Formula & Space group & System & Theory & Remark & Result & expt. \\
\hline
Nb2Pd4Pt & C2/m & - & r2SCAN meta-GGA & - & V$_{zz}$ at the Nb nucleus 1.22 ×10²¹ V/m²; quadrupole asymmetry parameter for niobium 0.44; Nb quadrupolar coupling magnitude 9.46 MHz; frequency of the uppermost Nb NQR line 1.55 MHz & - \\
Sr$_{2}$Pd$_{6}$As & C2/m & - & r2SCAN meta-GGA & - & worst-axis resistivity scaling figure of merit ρ$_{0}$ × λ 23.2 ×10⁻¹⁶ Ω m² & - \\
KYbS$_{2}$ (0001) surface & R$\bar{3}$m & half a layer of K termination above S & r2SCAN meta-GGA & - & E$_{vac}$ − E$_{F}$ 1.67 eV & - \\
TiW$_{2}$Co & Imm2 & - & HSE06 hybrid DFT & - & theoretical energy band gap 0.00 eV & - \\
La3Fe2Al3 & C2/m & - & r2SCAN meta-GGA & - & volume per atom 23.5 A^3/atom & - \\
GdIrSi$_{3}$ & I4mm & - & HSE06 hybrid DFT & - & volume per atom 17.1 A^3/atom & - \\
BiSbTe$_{3}$ & P2$_{1}$/m & - & r²SCAN+rVV10 & without LO-TO splitting & highest optical phonon frequency at Γ 166 cm-1 & BiSbTe3 (alloy, R-3m): highest zone-centre phonon = 155.5 cm⁻¹ (Raman) \\
Ti$_{6}$CuGa$_{2}$ & P$\bar{6}$2m & - & r2SCAN meta-GGA & - & crystallographic density D$_{x}$ 5.59 g/cm3 & - \\
Sc$_{2}$Y & I4/mmm & - & r2SCAN meta-GGA & - & frequency of the lowest Γ-point optical mode (negative values denote imaginary frequencies) 121.5 cm-1 & - \\
Zr6BSb2 & P-62m & - & r2SCAN meta-GGA & - & L* 77; redness (a*) 1; b* 12; chroma in the CIE L*a*b* colour space 12 & - \\
Pd$_{3}$AuSn & C2/c & - & DFT (PBEsol) & without LO-TO splitting & highest optical phonon frequency at Γ 198 cm-1 & - \\
half-Heusler TiCoAs & F$\bar{4}$3m & - & r2SCAN meta-GGA & - & E$_{f}$ -0.86 eV/atom & - \\